Simulation summary

formula  symmetry  system  theory  volume in LDA [Å³ per atom]  formation energy in LDA [eV per atom]  measured
KNb3O8  Cmcm, No. 63  compare: mixture  DFT-LDA  14.37  -2.911  volume 14.91 Å³/atom (diffraction)
Zr3Sn2C2  P-3m1, No. 164  compare: mixture  DFT-LDA  17.08  -0.775  -
Lu2Pd  I4/mmm, No. 139  compare: structure  DFT-LDA  21.75  -0.558  -
B2 ScCu  -  compare: mixture  DFT-LDA  15.87  -0.278  volume 17.26 Å³/atom (diffraction)
RbScSiO4  I-4, No. 82  compare: mixture  DFT-LDA  17.99  -3.155  -